DFT results

formula  symmetry  case  experiment  functional  remark  result
Cd (0001) on top of HfSiO4 (100) (zircon type)  -  -  -  r2SCAN+rVV10  -  equilibrium interfacial distance d0 2.46 Å
In2S3  R-3c  Cl on S's site, in the growth that favours it most  -  r2SCAN with HSE06 band edges  further charges may be stable  formation energy with the Fermi level at midgap -0.67 eV
Ti4Sn2CP  P-3m1  superlattice period 1 + 1  -  PBEsol  -  formation enthalpy -0.81 eV per atom
CaMgMnF6  P-31c  -  -  r2SCAN+U  -  Vzz(Ca) 2.90 ×10²¹ V/m²; η of the EFG at Ca 0.00; magnitude of the Ca quadrupole coupling constant 2.86 MHz; highest nuclear quadrupole resonance frequency of calcium 0.612 MHz; Vzz(Mg) 0.36 ×10²¹ V/m²; η of the EFG at Mg 0.00
BaTb2O4  Pnma  -  -  r2SCAN  -  electron Fröhlich coupling constant 2.37; e⁻ polaron binding energy 152 meV; polaron effective mass m*p (electron) 1.1 mₑ; hole Fröhlich coupling constant 4.75; polaron binding energy Ep (holes) 317 meV; mean LO phonon frequency ωLO 62 meV
C12H32CuF2N4O4  P-1  -  -  r2SCAN+rVV10 shifted to the HSE06 gap  -  optical absorption edge at 1 μm⁻¹ (direct transitions only) 5.22 eV; calculated optical absorption onset relative to Eg 1.64 eV; optical absorption edge at 10 μm⁻¹ (direct transitions only) 5.27 eV; coefficient of direct absorption for 589 nm light 0.00 per μm; ideal solar cell efficiency for a 0.5 μm thick absorber with direct absorption only 0.0 %
ZnBeSe2  I-42d  selenium self-interstitial  -  r2SCAN with HSE06 band edges  -  double donor level (2+/+) above Ev 0.26 eV; double donor level (2+/+) below Ec 3.35 eV; donor level (+/0) above Ev 0.57 eV; donor level (+/0) below Ec 3.04 eV; transition level (0/2-) above Ev 3.20 eV; transition level (0/2-) below Ec 0.41 eV
Ag4MgO6  R-3m  -  -  r2SCAN  -  second-order elastic constant C11 111 GPa; second-order elastic constant C12 69.3 GPa; second-order elastic constant C13 47.9 GPa; second-order elastic constant C33 69.9 GPa; second-order elastic constant C44 24.3 GPa; second-order elastic constant C14 17.3 GPa
BaAu2  P6/mmm  -  -  HSEsol  -  calculated E_gap 0.00 eV
Ti3NbMn2  P4/mmm  -  -  r2SCAN  -  Vzz(Nb) -2.13 ×10²¹ V/m²; η of the EFG at Nb 0.00; magnitude of the Nb quadrupole coupling constant 16.4 MHz; highest nuclear quadrupole resonance frequency of niobium 2.74 MHz; Vzz(Mn) 1.25 ×10²¹ V/m²; η of the EFG at Mn 0.00
Ba2TeSe2  I4/mmm  chlorine atom occupying a selenium lattice site  -  r2SCAN+rVV10 with HSE06 band edges  -  ZPL energy for hole capture by the 0 charge state 1.16 eV; dFC (hole capture, initial charge state 0) 0.93 eV; average phonon energy ⟨ħω⟩ for hole trapping at a defect of charge 0 16 meV; lower bound to the Huang-Rhys S factor for hole capture at a centre in charge state 0 58.3; classical barrier height Eb for nonradiative h⁺ capture at q = 0 0.01 eV
Y3PO3  C2/m  mobile holes (h⁺)  -  HSE06 + SOC  -  maximum PF/τ at room temperature 20 ×10¹⁰ W/(m K² s); maximum PF/τ at 600 K 49 ×10¹⁰ W/(m K² s); maximum PF/τ at 900 K 69 ×10¹⁰ W/(m K² s)
YAg2F5  Pnma  -  -  r2SCAN  -  vibrational free energy F_vib at T = 50 K 36 meV atom⁻¹; vibrational free energy F_vib at T = 100 K 32 meV atom⁻¹; vibrational free energy F_vib at T = 200 K 13 meV atom⁻¹; vibrational free energy F_vib at T = 298 K -16 meV atom⁻¹; vibrational free energy F_vib at T = 600 K -147 meV atom⁻¹; vibrational free energy F_vib at T = 1000 K -379 meV atom⁻¹
YAgMgTe3  P21/m  -  -  r2SCAN+rVV10  -  second-order elastic constant C46 0.3 GPa
LuCuO2  P63/mmc  holes  -  r2SCAN + SOC  -  thermoelectric power (TEP) at 600 K with doping of 1e+18 per cubic centimetre 862 uV/K; thermoelectric power (TEP) at 600 K with doping of 1e+19 per cubic centimetre 664 uV/K; thermoelectric power (TEP) at 600 K with doping of 1e+20 per cubic centimetre 465 uV/K; thermoelectric power (TEP) at 600 K with doping of 1e+21 per cubic centimetre 266 uV/K
Y2MgSnO6  R3  -  -  r2SCAN  -  ratio of bulk modulus to shear modulus 1.89; longitudinal acoustic velocity 6.38 km/s; S-wave velocity VS 3.56 km/s; Debye velocity 3.96 km/s; Debye temperature 508 K; minimum lattice thermal conductivity 1.4 W/m·K
rutile iridium oxide  -  -  volume = 10.68 Å³/atom (diffraction)  mBEEF  -  mean atomic volume 10.5 Å³/atom
Sc3IrRhPb  I4/mmm  I4/mmm configuration, 80% heteroatomic pairs  -  PET-OMat-S (machine-learned potential)  -  mean atomic volume 19.7 Å³/atom
barium metaplumbate  Imma  -  -  HSE06  -  calculated minimum direct band gap 0.50 eV
Mg4TiN4  P-1  -  -  r2SCAN  -  valence-band separation Ev1 − Ev2 0.09 eV
film of Mo5Si3 (100) (I4/mcm) on PtS (101) (P42/mmc)  -  -  -  r2SCAN+rVV10 with HSE06 band edges  this method failed a lab check: a barrier's change between two metals on one substrate  n-type barrier height 0.77 eV; p-type barrier height 0.79 eV
MgAu4Zn3  R3  -  -  G₀W₀@r2SCAN  -  G0W0 electron lifetime at 2 eV 19.5 fs; single-shot GW inelastic MFP of excited electrons at 2 eV 15.4 nm; single-shot GW inelastic MFP of excited electrons at 5 eV 4.1 nm; hot-hole lifetime at 2 eV (G0W0) 12.3 fs; G0W0 hole inelastic mean free path at 2 eV 10.9 nm
Y2AlSi2  Immm  ε_biax = -1% in the (001) plane  -  HISS  -  calculated E_gap 0.00 eV
LaScGe  P4/nmm  -  -  r2SCAN  -  Vzz(La) 2.24 ×10²¹ V/m²; η of the EFG at La 0.00; magnitude of the La quadrupole coupling constant 11.2 MHz; highest nuclear quadrupole resonance frequency of lanthanum 2.39 MHz; Vzz(Sc) -0.38 ×10²¹ V/m²; η of the EFG at Sc 0.00
InAlSe2  P-1  -  -  r2SCAN  -  bulk modulus B 17 GPa
Co (110) (Fm-3m) on top of Mg2GeO4 (110) (Fd-3m)  -  -  -  r2SCAN+rVV10  this method failed a lab check: work of separation  separation work 2.40 J/m2
LiTiO2  Fddd  -  -  HSE06  -  calculated E_gap 1.17 eV
β-sodium disulfide  -  -  formation enthalpy = -398 kJ/mol (powder, 298.15 K, experimental value quoted from the National Bureau of Standards tables)  optB86b-vdW  -  formation enthalpy -0.92 eV per atom
Sr2Bi2O7  Imma  -  -  r2SCAN + SOC  The undoped crystal's own electrons and holes change the coefficient by 10 μV/K or more up to 10¹⁸ per cm³ at 600 K and up to 10¹⁹ at 900 K, and the second set's often at heavier doping and lower temperature too. Those values, of which some even have their sign reversed, hang on the gap, and on giving electrons and holes the same relaxation time. r2SCAN usually makes a gap too narrow. HSE06 gives these bands a gap of 1.71 eV  undoped Seebeck coefficient at 600 K -555 uV/K; undoped Seebeck coefficient at 900 K -394 uV/K
HfC (100) (Fm-3m) on top of GeSe (100) (Pnma)  -  -  -  r2SCAN+rVV10  this method failed a lab check: work of separation  separation work 0.69 J/m2
La2NiRh3  R-3m  -  -  r2SCAN  -  unscreened Drude ħω_p 3.35 eV; minimum unscreened plasma energy over polarizations 3.20 eV; lowest plasmon energy ħω_pl 10.65 eV; localised surface plasmon Q factor (−ε1/ε2) for 633 nm light 0.23; opaque-surface solar absorptance α_sol 40 %; visible light transmittance of a 10 nm film 22 %
cadmium orthosilicate  C2/m  -  -  MVS  -  calculated E_gap 1.78 eV